According to r²SCAN with HSE06 band edges, V(Mg) in Mg₂SnSiP₄ (I-4) (2c site (0, 0.5, 0.25), most favorable growth conditions for this defect) (remark: further charges may be stable) has a formation energy with Fermi level at valence band top (charge +4) of 1.15 eV, a formation energy with Fermi level at valence band top (charge +3) of 1.16 eV, a formation energy with Fermi level at valence band top (charge +2) of 1.25 eV, a formation energy with Fermi level at valence band top (charge +1) of 2.32 eV, a formation energy with Fermi level at valence band top (charge 0) of 2.92 eV and a formation energy with Fermi level at valence band top (charge -1) of 3.70 eV.
According to r²SCAN, Sr₃IrO₆ (strontium iridium oxide) (P1) has an energy above hull of 0.0 meV/atom, a cohesive energy of 5.26 eV/atom, a density of 6.44 g/cm³ and a formation energy with spin-orbit coupling of -2.313 eV/atom.
At the r²SCAN+U+rVV10 shifted to the HSE06 gap level, MnBr₂Cl₂ (C2/c) shows an onset of direct absorption at 10 per μm of 0.99 eV and an efficiency of an ideal solar cell 0.5 μm thick by direct absorption of 30.0 %.
At the AMSET without the carriers' screening of phonons (r²SCAN's bands fitted to HSE06's, with spin-orbit coupling) level, Ca4Bi2O (I4/mmm) shows a share of polar phonons in the pure crystal's scattering of holes at 600 K of 99 %, a ratio of the best axis's peak power factor with holes at 600 K by AMSET to the worst axis's at that doping of 1.4, a peak power factor with holes at 600 K by AMSET along the best axis of 6.7 μW/(cm K²), a conductivity with 10¹⁹ holes per cm³ at 600 K by AMSET of 47 S/cm and a mobility with 10¹⁹ holes per cm³ at 600 K by AMSET of 29 cm²/(V s).
At the HSE06 level, LiSnS₂ (lithium tin sulfide) (R-3m) (remark: doubtful: it includes the strain energy of another functional's geometry) shows an energy of formation of -0.7 eV/atom.
At the PBEsol+DMFT level, PbFe2Cl6 (P-31m) (on the lattice of PbMn2Cl6) shows a largest lasting moment of a d shell in the paramagnet of 3.878 μB and a largest instantaneous moment of a d shell of 3.895 μB.
According to r²SCAN+rVV10, Sr₂AgN (strontium silver nitride) (R-3m) has a mean Bader charge (Sr) of 1.36 e, a mean Bader charge (Ag) of -0.78 e and a mean Bader charge (N) of -1.94 e.
According to r²SCAN, a (110)-oriented surface of Nb₃Au intermetallic (Pm-3n) (terminated by half a layer of Au, with Nb beneath) has a surface energy of 2.5 J/m2.
At the dielectric-dependent PBE0 level, the InP–amorphous Ta₀.₉Sr₀.₁O₁.₇₁N₀.₄₃ interface (remark: a learned potential made the glass; this method failed its lab check) shows a theoretical insulator gap of 4.357 eV.
At the BEEF-vdW, Reuss's bound, as under hydrostatic pressure level, sphene (CaTiSiO₅) (C2/c) shows a bulk modulus of 116 GPa. Measurements on it find a bulk modulus of 131.4 GPa (titanite structure, A2/a, isothermal, high-pressure phase, fit to data above 3.6 GPa, K' fixed at 4, high-pressure X-ray diffraction).
According to mBEEF, cubic Laves phase ScIr₂ has a volume of 16 Å³/atom. Experiment gives ScIr2 (Fd-3m) a volume of 16.53 Å³/atom (diffraction).
At the PET-OMat-S (machine-learned potential) level, Pt₄CuZn₃ intermetallic (I4/mmm) (biaxially strained by -1.5% in the (110) plane) shows a volume of 14 Å³/atom.
According to r²SCAN+rVV10, PuTeBr (Cmcm) has a theoretical least direct gap of 0.77 eV and a theoretical band gap with spin-orbit coupling of 0.47 eV.
According to r²SCAN, Mg₂CuIn intermetallic (Amm2) has a states at the Fermi level of 0.30 per eV per atom.
At the DD-RSH-CAM level, Ti(Zn) in cubic ZnTe shows a zero phonon line (electron capture at charge +1) of 1.95 eV, a relaxation energy (electron capture at charge +1) of 0.25 eV, a mean phonon energy (electron capture at charge +1) of 20 meV, a lower bound on the Huang Rhys factor (electron capture at charge +1) of 12.3, a classical barrier to nonradiative capture (electron capture at charge +1) of 2.86 eV and an emission peak if radiative (electron capture at charge +1) of 1.69 eV.
At the HSE06 level, Sn(As) in Cd₂SiAs₄ (Pnma) (4c position, (x, y, z) = (0.11, 0.25, 0.43)) shows a transition level above valence band (0/-1) of 0.02 eV and a transition level below conduction band (0/-1) of 0.75 eV.
At the r²SCAN+rVV10 level, Sr₆CuBi₂ intermetallic (P-62m) shows an electrons per atom (filled shells, Cu 3d) of 9.9, a band centre from the Fermi level (filled shells, Cu 3d) of -2.45 eV, an electrons per atom (filled shells, Bi 6s) of 1.9, a band centre from the Fermi level (filled shells, Bi 6s) of -10.79 eV, an electrons per atom (filled shells, Bi 6p) of 5.0 and a band centre from the Fermi level (filled shells, Bi 6p) of -2.31 eV.
At the r²SCAN level, Ho₂SiO₄S (Pbcm) (remark: 4f levels left out) shows a theoretical band gap of 3.1 eV.
At the r²SCAN level, α-LiSiON shows a largest Pockels coefficient of 1.46 pm/V, a largest n3r of 9.01 pm/V and a largest n3r over the permittivity along the field of 1.07 pm/V.
According to r²SCAN+rVV10 shifted to the HSE06 gap, C13H16Ru (P-1) has a refractive index at 589 nm (at 43° from c) of 1.83, a refractive index at 589 nm (at 29° from b) of 1.87 and a refractive index at 589 nm (at 39° from a) of 2.13.
According to PBEsol, Ba₃SrHf₄O₁₂ (barium strontium hafnium oxide) (Amm2) (biaxially strained by +2.4% in the (001) plane) has a lowest optical phonon at the zone centre (negative if imaginary) of -48.75 cm⁻¹, a mean electronic relative permittivity of 4.683 and a long-wavelength refractive index (mean over directions) of 2.164.
According to r²SCAN, PtAgIn₄ intermetallic (P4/mmm) has a states at Fermi level with spin-orbit coupling of 0.33 per eV per atom.
According to r²SCAN, Fe₅Co₆Al intermetallic (Immm) has a states at the Fermi level per eV per atom of its element (Fe 3d) of 0.13, a states at the Fermi level per eV per atom of its element (Co 3d) of 0.087 and a states at the Fermi level per eV per atom of its element (Al 3p) of 0.22.
At the r²SCAN level, Sc₆Sb₃AsSe₂ (C2/m) shows a states at the Fermi level per eV per atom of its element (Sc 3d) of 0.60, a states at the Fermi level per eV per atom of its element (Sb 5s) of 0.003, a states at the Fermi level per eV per atom of its element (Sb 5p) of 0.087, a states at the Fermi level per eV per atom of its element (As 4s) of 0.004, a states at the Fermi level per eV per atom of its element (As 4p) of 0.053 and a states at the Fermi level per eV per atom of its element (Se 4p) of 0.048.